[HISS] ordered InTe₀.₂₅S₀.₇₅ (Pm), neutral V_Te center, 32-atom simulation cell: calculated widest gap near the Fermi level = 1.924 eV, calculated gap between filled and empty levels = 1.924 eV
[DFT-r2SCAN] Ba3Ti2SnO9 (P-3m1): calculated widest gap near the Fermi level = 2.902 eV, calculated gap between filled and empty levels = 2.902 eV
[DD-RSH-CAM] ordered Ga₀.₅Al₀.₅P₀.₂₅As₀.₇₅ (Cm): calculated widest gap near the Fermi level = 2.076 eV, calculated gap between filled and empty levels = 2.076 eV
[DFT-PBEsol] ramsdellite-type TiO₂, Rh_Ti center, 1-in-8 replacement: calculated widest gap near the Fermi level = 1.367 eV, calculated gap between filled and empty levels = 0.000 eV; vs experiment: undoped TiO2 (anatase, I41/amd): band gap = 3.23 eV
[BLYP] La₄LuScO₉ (Cm), S_O center (site 7 of 9), 1-in-18 replacement: calculated widest gap near the Fermi level = 3.261 eV, calculated gap between filled and empty levels = 3.261 eV
[DFT-r2SCAN] K₂ScSbTe₄ (P2/m), neutral Sc_Sb center, 32-atom simulation cell: calculated widest gap near the Fermi level = 1.598 eV, calculated gap between filled and empty levels = 1.598 eV
[DFT-r2SCAN] Ruddlesden–Popper Sr₃Ti₂O₇, Mn_Ti center, 1-in-8 replacement: calculated widest gap near the Fermi level = 2.077 eV, calculated gap between filled and empty levels = 2.077 eV; vs experiment: undoped Sr3Ti2O7 (layered perovskite, I4/mmm): band gap = 3.2 eV
[DFT-HSE06] AsP5, sheet: calculated widest gap near the Fermi level = 1.685 eV, calculated gap between filled and empty levels = 1.685 eV
[rMGGAC] ZnAs₂ (I4₁22), neutral Hᵢ center, 24-atom simulation cell: calculated widest gap near the Fermi level = 1.157 eV, calculated gap between filled and empty levels = 0.000 eV; vs experiment: undoped ZnAs2 (monoclinic, P21/c): band gap = 1.05 eV (exciton optical spectroscopy)
[DD-r²SCANH] Cd₄Zn₂S₅Se (P3m1): calculated widest gap near the Fermi level = 1.990 eV, calculated gap between filled and empty levels = 1.990 eV
[DFT-r2SCAN] ordered Cd₀.₇₅Hg₀.₂₅Se₀.₂₅Te₀.₇₅ (P1), Bi_Cd center (site 3 of 3), 1-in-12 replacement: calculated widest gap near the Fermi level = 0.543 eV, calculated gap between filled and empty levels = 0.000 eV
[DFT-r2SCAN] KFeSSe (P2), neutral K vacancy (site 1 of 2), 48-atom cell: calculated widest gap near the Fermi level = 1.072 eV, calculated gap between filled and empty levels = 0.000 eV
[GW (G0W0@r²SCAN)] ordered Hg₀.₅Zn₀.₅Se (P1), neutral V_Se center (site 3 of 4), 32-atom simulation cell: calculated widest gap near the Fermi level = 1.662 eV, calculated gap between filled and empty levels = 1.662 eV
[DFT-r2SCAN] Ga₇As₅Sb₂ (Imm2): calculated widest gap near the Fermi level = 0.231 eV, calculated gap between filled and empty levels = 0.231 eV
[DFT-HSE06] ordered In₀.₂Al₀.₈P₀.₆Sb₀.₄ (R3m): calculated widest gap near the Fermi level = 1.178 eV, calculated gap between filled and empty levels = 1.178 eV
[HSE06+D3(BJ)] YBiCl₆ (C2), S_Cl center (site 2 of 3), 1-in-24 replacement: calculated widest gap near the Fermi level = 2.731 eV, calculated gap between filled and empty levels = 1.986 eV, net spin moment of the cell = 1 μB, largest spin moment on one atom = 0.543 μB